The measured first ionization energy of Ho is 6.02 eV.

The element Er has a first ionization energy of 6.11 eV.

The first ionization energy of the Tm atom is 6.18 eV.

The first ionization energy of the Yb atom is 6.25 eV.